First-principles data

1. ZrTe₅ (zirconium telluride) in Cmcm: r2SCAN + SOC (remark: The undoped crystal's own electrons and holes change the coefficient by 10 μV/K or more up to 10¹⁹ per cm³ at 300 K, up to 10²⁰ at 600 K and up to 10²⁰ at 900 K, and the second set's often at heavier doping and lower temperature too. Those values, of which some even have their sign reversed, hang on the gap, and on giving electrons and holes the same relaxation time. r2SCAN usually makes a gap too narrow. HSE06 gives these bands a gap of 0.07 eV) undoped Seebeck coefficient (c, 600 K) -100 μV/K, undoped Seebeck coefficient (c, 900 K) -83 μV/K
2. AgInSe₂ (silver indium selenide) in R3̄m, uniaxial strain ε = +1.5% along [11̄00]: r2SCAN+rVV10 volume 22.3 Å³ per atom [experiment: unstrained AgInSe2 (I-42d): volume = 27.00 Å³/atom (diffraction)]
3. Ba₂NiPuO₆ (barium nickel plutonium oxide) in Fm3̄m: r2SCAN+U electrons per atom (filled shells, Ba 5p) 5.9, band centre from the valence band top (filled shells, Ba 5p) -11.37 eV, electrons per atom (filled shells, Ni 3d) 8.2, band centre from the valence band top (filled shells, Ni 3d) -3.25 eV, electrons per atom (filled shells, Pu 6d) 1.8, band centre from the valence band top (filled shells, Pu 6d) -3.86 eV
4. Y₂NiMnO₆ (yttrium nickel manganese oxide) in P2₁/c: r2SCAN+U rms displacement at 298 K (Mn, a) 0.054 Å, rms displacement at 298 K (Mn, b) 0.053 Å, rms displacement at 298 K (Mn, c) 0.053 Å, rms displacement at 298 K (O, a) 0.073 Å, rms displacement at 298 K (O, b) 0.071 Å, rms displacement at 298 K (O, c) 0.073 Å